DFT results

Experiment gives CdSe (F-43m) an electron mass of 0.119 m_e (film, doped, 10.5 nm, 4.2 K, cyclotron resonance).
Task: estimate the PBEsol+D3(BJ) result for sphalerite-type cadmium(II) selenide ((111) biaxial strain, ε∥ = +2.4%, ε⊥ = 0).
Answer: mean electron mass 0.04 m_e

Q: What does r²SCAN give for rhombohedral Ba6Cr2O9 (space group R32)?
A: The net moment is 0.00 μB/atom.

Task: estimate the optB86b-vdW result for Pb substituting for Ta in TaVC2 (space group R-3m) (1 in 7) (remark: doubtful: it includes the strain energy of another functional's geometry).
Answer: substitution energy 8.39 eV

In the lab, CuI (F-43m) shows a C11 of 45.1 GPa (sphalerite), a C12 of 30.7 GPa (sphalerite) and a C44 of 18.2 GPa (sphalerite).
Q: What does vdW-DF give for γ-copper monoiodide (space group F-43m)?
A: The shear modulus (Hill average) is 9.85 GPa, the Young's modulus (Hill average) is 26.79 GPa, the elastic constant C11 is 38.77 GPa, the elastic constant C12 is 28.36 GPa, the elastic constant C44 is 15.08 GPa and the Poisson's ratio (Hill average) is 0.360.